Computed values

r²SCAN run on Y2Co4GaGe3 in P-4m2, No. 115 finished: elastic modulus c11 = 172 GPa, elastic modulus c12 = 75.5 GPa, elastic modulus c13 = 95.2 GPa, elastic modulus c33 = 161 GPa, elastic modulus c44 = 64.1 GPa, elastic modulus c66 = 49.4 GPa
r²SCAN run on BaCoAl4 in Pmma, No. 51 finished: elastic modulus c11 = 126 GPa, elastic modulus c12 = 43.7 GPa, elastic modulus c13 = 23.5 GPa, elastic modulus c22 = 130 GPa, elastic modulus c23 = 35.5 GPa, elastic modulus c33 = 80.2 GPa
r²SCAN run on SrSi7N10 in Pc, No. 7 finished: elastic modulus c44 = 86.7 GPa, elastic modulus c55 = 110 GPa, elastic modulus c66 = 112 GPa, elastic modulus c15 = -16.5 GPa, elastic modulus c25 = -16.3 GPa, elastic modulus c35 = -15.4 GPa
r²SCAN run on Sr2BiAuO6 in C2/m finished: elastic modulus c46 = 0.9 GPa
r2SCAN+U run on iron metagermanate clinopyroxene finished: elastic modulus c44 = 63.4 GPa, elastic modulus c55 = 52.0 GPa, elastic modulus c66 = 42.6 GPa, elastic modulus c15 = 24.5 GPa, elastic modulus c25 = 22.0 GPa, elastic modulus c35 = 20.5 GPa
r2SCAN+rVV10 run on Rb2Sb2Se3S in P1, No. 1 finished: elastic modulus c44 = 6.9 GPa, elastic modulus c55 = 6.9 GPa, elastic modulus c66 = 2.7 GPa, elastic modulus c14 = -0.8 GPa, elastic modulus c15 = 1.0 GPa, elastic modulus c16 = 1.8 GPa
r2SCAN+rVV10 run on NaI·2H2O in P-1, No. 2 finished: elastic modulus c11 = 23.9 GPa, elastic modulus c12 = 14.7 GPa, elastic modulus c13 = 13.4 GPa, elastic modulus c22 = 23.3 GPa, elastic modulus c23 = 12.8 GPa, elastic modulus c33 = 25.1 GPa
r²SCAN run on Cu2TiSe3 in C2/m, No. 12 finished: elastic modulus c44 = 26.0 GPa, elastic modulus c55 = 30.3 GPa, elastic modulus c66 = 23.0 GPa, elastic modulus c15 = 16.9 GPa, elastic modulus c25 = 10.3 GPa, elastic modulus c35 = 11.7 GPa
r²SCAN run on lanthanum oxycarbonate in Ama2, No. 40 finished: elastic modulus c11 = 245 GPa, elastic modulus c12 = 80.8 GPa, elastic modulus c13 = 89.2 GPa, elastic modulus c22 = 148 GPa, elastic modulus c23 = 87.6 GPa, elastic modulus c33 = 150 GPa
r²SCAN run on ReSi2O3(PO4)3 in P-1 finished: elastic modulus c44 = 22.6 GPa, elastic modulus c55 = 56.2 GPa, elastic modulus c66 = 57.0 GPa, elastic modulus c14 = 5.2 GPa, elastic modulus c15 = -16.9 GPa, elastic modulus c16 = -2.5 GPa
r²SCAN run on SrCaGaGe in Amm2 finished: elastic modulus c11 = 98.7 GPa, elastic modulus c12 = 20.1 GPa, elastic modulus c13 = 20.8 GPa, elastic modulus c22 = 82.2 GPa, elastic modulus c23 = 23.1 GPa, elastic modulus c33 = 68.1 GPa
r²SCAN run on Ta2Nb2C3 in C2/m, No. 12 finished: elastic modulus c46 = -18.6 GPa
r²SCAN run on La6YMg5 in Cmmm, No. 65 finished: elastic modulus c44 = 31.6 GPa, elastic modulus c55 = 32.3 GPa, elastic modulus c66 = 8.0 GPa
r²SCAN run on BaRu2O8 in C2/m, No. 12 finished: elastic modulus c46 = 0.9 GPa
r²SCAN run on Mn4Se3S2 in C2/m, No. 12 finished: elastic modulus c44 = 30.0 GPa, elastic modulus c55 = 28.1 GPa, elastic modulus c66 = 33.0 GPa, elastic modulus c15 = 5.0 GPa, elastic modulus c25 = 3.8 GPa, elastic modulus c35 = 12.3 GPa
r²SCAN run on NaLa(CO3)2 in Pmc2_1, No. 26 finished: elastic modulus c44 = 37.1 GPa, elastic modulus c55 = 29.9 GPa, elastic modulus c66 = 23.1 GPa
r2SCAN+rVV10 run on α-sodium hydroxide in Cmcm, No. 63 (remark: elastically unstable) finished: elastic modulus c11 = 96.4 GPa, elastic modulus c12 = 11.1 GPa, elastic modulus c13 = 27.3 GPa, elastic modulus c22 = 39.6 GPa, elastic modulus c23 = 12.3 GPa, elastic modulus c33 = 98.4 GPa
r²SCAN run on Sc4Ru7Si6 in Im-3m, No. 229 finished: elastic modulus c11 = 296 GPa, elastic modulus c12 = 127 GPa, elastic modulus c44 = 94.1 GPa
r²SCAN run on Rh5Pt3 in P4/mmm, No. 123 finished: elastic modulus c11 = 464 GPa, elastic modulus c12 = 153 GPa, elastic modulus c13 = 202 GPa, elastic modulus c33 = 384 GPa, elastic modulus c44 = 150 GPa, elastic modulus c66 = 102 GPa
r²SCAN run on TaCuGe2 in P4/nmm, No. 129 finished: elastic modulus c11 = 259 GPa, elastic modulus c12 = 129 GPa, elastic modulus c13 = 113 GPa, elastic modulus c33 = 223 GPa, elastic modulus c44 = 89.1 GPa, elastic modulus c66 = 114 GPa
r²SCAN run on ZnAsF5 in C2/c, No. 15 finished: elastic modulus c46 = -2.2 GPa
r2SCAN+U+rVV10 run on CaCo2Mn4O12 in P1, No. 1 finished: elastic modulus c45 = 0.4 GPa, elastic modulus c46 = 4.4 GPa, elastic modulus c56 = -0.3 GPa
r2SCAN+rVV10 run on matlockite-type BaIF in P4/nmm finished: elastic modulus c11 = 63.9 GPa, elastic modulus c12 = 26.0 GPa, elastic modulus c13 = 27.8 GPa, elastic modulus c33 = 37.1 GPa, elastic modulus c44 = 23.0 GPa, elastic modulus c66 = 27.1 GPa [experiment: C11 = 55.8 GPa (sound velocities), C33 = 31.9 GPa (sound velocities), C44 = 19.2 GPa (sound velocities), C66 = 24.3 GPa (sound velocities)]
r²SCAN run on AgAsS2O8 in R-3, No. 148 finished: elastic modulus c11 = 91.6 GPa, elastic modulus c12 = 45.9 GPa, elastic modulus c13 = 31.9 GPa, elastic modulus c33 = 43.2 GPa, elastic modulus c44 = 27.4 GPa, elastic modulus c14 = 3.6 GPa